Computed values

YAlO₃ (yttrium orthoaluminate) [No. 185]; an estimate of Ce³⁺'s light (PBEsol ΔSCF and a learned potential's force constants); estimated ΔE_Stokes(Ce³⁺): 0.13 eV; estimated PL linewidth of each Ce(III) doublet component at room temperature: 152 meV